First-principles data

TaMoN in P4/nmm, under 1.5 GPa pressure
functional: BEEF-vdW
mean atomic volume: 12.5 A^3/atom
measured: TaMoN (P4/nmm) at ambient pressure: volume 12.34 Å³/atom (diffraction)

Mg2GeTe4 in Pnma
functional: r²SCAN+rVV10
mean atomic volume: 30.3 A^3/atom

Nb2IrRh in P4/mmm
functional: SevenNet-0 (machine-learned potential)
mean atomic volume: 16.2 A^3/atom

Mg2Ni4AsP3 in Amm2
functional: HSE06
mean atomic volume: 13.6 A^3/atom

Sc2MgRh4In in P4/mmm
functional: r²SCAN
mean atomic volume: 16.0 A^3/atom

MgSn18S41 in P1
functional: r²SCAN+rVV10
mean atomic volume: 25.6 A^3/atom

Y2WCrC3 in Cm
functional: r²SCAN
mean atomic volume: 14.3 A^3/atom

PbTaO3 in Pm-3m
functional: PET-MAD-S 1.6 (machine-learned potential)
mean atomic volume: 13.4 A^3/atom

Al2TaN3O in Immm
functional: r²SCAN
mean atomic volume: 12.0 A^3/atom

beta-MgAgSb in P4/nmm
functional: rMS-RPBEl
mean atomic volume: 22.4 A^3/atom
measured: MgAgSb (I-4c2): volume 22.27 Å³/atom (diffraction)

AuInSn in Ima2
functional: HSE06
mean atomic volume: 22.8 A^3/atom

PtSbSe in Pmn21
functional: r²SCAN
mean atomic volume: 22.6 A^3/atom

cubic CaSiO3 perovskite in Pm-3m, +1% uniaxial strain along [001]
functional: MACE-MPA-0+D3(BJ) (machine-learned potential)
mean atomic volume: 9.2 A^3/atom
measured: unstrained CaSiO3 (P-1): volume 13.36 Å³/atom (diffraction)

BiAsO3 in P21/c
functional: r²SCAN+D4
mean atomic volume: 16.2 A^3/atom

C6H2F4O2 in P2_1/c
functional: HSE06+D3
mean atomic volume: 10.7 A^3/atom

Ca2SrI6 in P-62m
functional: r²SCAN
mean atomic volume: 36.8 A^3/atom

2H-WS2
functional: PET-OMAD-S+D3(BJ) (machine-learned potential)
mean atomic volume: 16.5 A^3/atom
measured: volume 17.68 Å³/atom (diffraction)

ThRhH6 in R-3m
functional: r²SCAN
mean atomic volume: 8.7 A^3/atom

Pb2TeS in P4/mmm
functional: optB88-vdW
mean atomic volume: 31.4 A^3/atom

Pt2AuCu5 in I4/mmm
functional: r²SCAN
mean atomic volume: 13.3 A^3/atom

NaBO2 in R-3c
functional: r²SCAN
mean atomic volume: 17.4 A^3/atom

Mg2Hf2AsP3 in Pm
functional: r²SCAN
mean atomic volume: 19.2 A^3/atom

Sm3BeCrS7 in P6_3
functional: r²SCAN
mean atomic volume: 20.8 A^3/atom

Ba2AlSbS5 in Pnma
functional: r²SCAN+rVV10
mean atomic volume: 26.9 A^3/atom

K2Li2TiO4 in P21/c
functional: r²SCAN
mean atomic volume: 14.2 A^3/atom

Ba7PbW8O32 in I-4
functional: B3LYP
mean atomic volume: 17.3 A^3/atom

Sc2InAl2N5 in R3m
functional: PET-OMAD-S (machine-learned potential)
mean atomic volume: 10.3 A^3/atom

LaLuMn4Ge4 in P4/mmm
functional: r²SCAN
mean atomic volume: 18.6 A^3/atom

LaTiClF6 in P6_3/mmc
functional: r²SCAN
mean atomic volume: 16.4 A^3/atom

Zn2NpO2(PO4)2 in C2/m
functional: r²SCAN+U
mean atomic volume: 12.7 A^3/atom

TaNb5 in P-3m1
functional: SOGGA
mean atomic volume: 17.4 A^3/atom

GaSbO3 in R3m
functional: WC
mean atomic volume: 12.5 A^3/atom